{"formula": "wurtzite GaN", "sg": "P63mc", "case": "Mg on Ga's site next to P on N's site", "xc": "HSE06 hybrid DFT", "remark": "Mg_Ga–P_N can rearrange into a lower defect", "(0/-) level relative to the valence band maximum [eV]": 1.07, "(0/-) level's depth below the conduction band minimum [eV]": 2.13}
{"formula": "Pt2MgSc2", "sg": "P4/mbm, No. 127", "xc": "r2SCAN meta-GGA", "average volume of scandium atoms by Bader partitioning [Å³]": 10.9, "average volume of magnesium atoms by Bader partitioning [Å³]": 8.9, "average volume of platinum atoms by Bader partitioning [Å³]": 32.3}
{"formula": "Mg12InGa6", "sg": "R-3", "xc": "r2SCAN meta-GGA", "main component Vzz of the EFG tensor at Ga [×10²¹ V/m²]": 3.06, "η of the EFG at Ga": 0.74, "Ga quadrupolar coupling magnitude [MHz]": 12.6, "highest nuclear quadrupole resonance frequency of gallium [MHz]": 6.88}
{"formula": "Mn3Mg2O8", "sg": "C2/m, No. 12", "xc": "r²SCAN+U shifted to the HSE06 gap", "n∞": 2.25, "optical permittivity ε_opt": 5.07, "real refractive index (589 nm)": 2.35, "optical birefringence (λ → ∞)": 0.156, "refractive-index anisotropy at 589 nm": 0.177, "Abbe value": 16}
{"formula": "La2Pd9In", "sg": "Cmmm", "xc": "r2SCAN meta-GGA", "reflectance at 450 nm [%]": 56, "reflectance at 550 nm [%]": 59, "reflectance at 633 nm [%]": 62, "reflectance at 650 nm [%]": 62}
{"formula": "NiCa4O6", "sg": "R-3c, No. 167", "case": "substitutional Cl impurity at the O site", "xc": "r²SCAN with HSE06 band edges", "remark": "further charges may be stable", "emission bandwidth at 300 K for hole capture by a center of charge 0 [eV]": 0.52}
{"formula": "ZnSb2O6(100) (P4_2/mnm)/BP(110) (F-43m)", "xc": "r²SCAN+rVV10 with HSE06 band edges", "VBO (film − the substrate) [eV]": -2.54, "CBO (film − the substrate) [eV]": -1.68}
{"formula": "NbTi2Ag2LaO9", "sg": "Fmmm, No. 69", "xc": "r²SCANh", "remark": "without LO-TO splitting", "maximum zone-center phonon frequency (no LO-TO splitting) [1/cm]": 942}
{"formula": "CdHgSSe", "sg": "P3m1, No. 156", "xc": "DFT (PBEsol)", "formation energy from the elements [eV per atom]": -0.37}
{"formula": "Li2GeO3", "sg": "Cmc2_1, No. 36", "case": "native Ge interstitial", "xc": "r²SCAN with HSE06 band edges", "remark": "further charges may be stable", "(2+/0) level relative to the valence band maximum [eV]": 3.75, "(2+/0) level's depth below the conduction band minimum [eV]": 1.92}
{"formula": "Co8WNb2Ta", "sg": "P3m1, No. 156", "xc": "AM05", "calculated band gap Eg [eV]": 0.00}
{"formula": "Al3CuTiSc", "sg": "P-6m2, No. 187", "case": "2 + 2 superlattice", "xc": "MACE-MPA-0 (machine-learned potential)", "V/N [A^3/atom]": 16.4}
{"formula": "K2MgSnO4", "sg": "I-4", "xc": "r2SCAN meta-GGA", "in-plane electron effective mass m*ab [m0]": 0.47, "effective electron mass in the c direction [m0]": 0.43}
{"formula": "TiAl3-type InPd3", "case": "substitutional Fe impurity at the Pd site (site 2 of 2), 1 in 24", "xc": "r2SCAN meta-GGA", "unit-cell edge length a [angstrom]": 4.095, "unit-cell parameter c [angstrom]": 7.646, "average bond length at the dopant site (12 nearest neighbors) [angstrom]": 2.802, "ΔV/V (per-atom volumes) [%]": -0.170}
{"formula": "C4H4GaI3N2", "sg": "P-1, No. 2", "case": "at 2 GPa", "xc": "r²SCAN+D3(BJ)", "V/N [A^3/atom]": 17.0, "expt.": "C4H4GaI3N2 (P-1) at ambient pressure: volume = 19.56 Å³/atom (123 K, diffraction)"}
{"formula": "Zn3Ag2Ba3", "sg": "Cmcm, No. 63", "xc": "r2SCAN meta-GGA", "imaginary part of the interband dielectric function at 0.5 eV": 96, "imaginary part of the interband dielectric function at 0.75 eV": 54, "imaginary part of the interband dielectric function at 1 eV": 37, "imaginary part of the interband dielectric function at 1.25 eV": 25, "imaginary part of the interband dielectric function at 1.5 eV": 16, "imaginary part of the interband dielectric function at 2 eV": 9.1}
{"formula": "Ir8Ni", "sg": "I4/mmm, No. 139", "xc": "r2SCAN meta-GGA", "ε1 at 633 nm": -25, "dielectric loss factor ε″ at 633 nm wavelength": 38}
{"formula": "Ni7GeSi2", "sg": "I4/mmm, No. 139", "xc": "r2SCAN meta-GGA", "unscreened plasma energy of the conduction electrons [eV]": 4.39, "lowest unscreened intraband plasma energy over electric-field directions [eV]": 4.18, "energy of the lowest plasmon mode [eV]": 18.56, "plasmonic quality factor −ε1/ε2 at 633 nm": 0.51, "solar absorptance at zero transmittance [%]": 37, "visible transmittance T_vis at a film thickness of 10 nm [%]": 28}
{"formula": "BiSb5SeTe8", "sg": "Cm, No. 8", "case": "freestanding sheet, 2 layers", "xc": "mBEEF", "remark": "doubtful", "CBM depth below vacuum [eV]": 4.50}
{"formula": "AgCa4O5", "sg": "I4/m, No. 87", "xc": "r2SCAN meta-GGA", "remark": "has imaginary modes; may be too low, without LO-TO splitting", "maximum phonon wavenumber [1/cm]": 480}
{"formula": "BeLiN", "sg": "P2_1/c, No. 14", "case": "substitutional Cu impurity at the Be site", "xc": "r²SCAN with HSE06 band edges", "E_ZPL (hole capture, initial charge -1) [eV]": 2.14, "reorganisation energy λ for hole capture by a centre of charge -1 [eV]": 0.69, "mean energy of the phonons coupled to hole capture by a centre of charge -1 [meV]": 81, "lower limit of the Huang-Rhys parameter for hole capture at q = -1": 8.6, "classical energy barrier for hole capture by multiphonon emission at charge -1 [eV]": 0.76, "peak photon energy emitted if hole capture by the -1 charge state is radiative [eV]": 1.45}
{"formula": "GaSb-I", "case": "pair made of Ga on the Sb site and a H interstitial", "xc": "r2SCAN meta-GGA", "association energy ((Ga_Sb–H_i)^{-} formed from Ga_Sb^{2-} + H_i^{+}, > 0 is attractive) [eV]": 1.37}
{"formula": "Sn3Ba4O10", "sg": "I4/mmm, No. 139", "case": "substitutional Sb impurity at the Sn site, site 4e at 0 0 0.14", "xc": "DD-RSH-CAM", "(+/0) level relative to the valence band maximum [eV]": 4.40, "(+/0) level's depth below the conduction band minimum [eV]": 0.01}
{"formula": "SnGa2Zn2", "sg": "P-3m1, No. 164", "xc": "DFT (PBEsol)", "calculated band gap Eg [eV]": 0.00}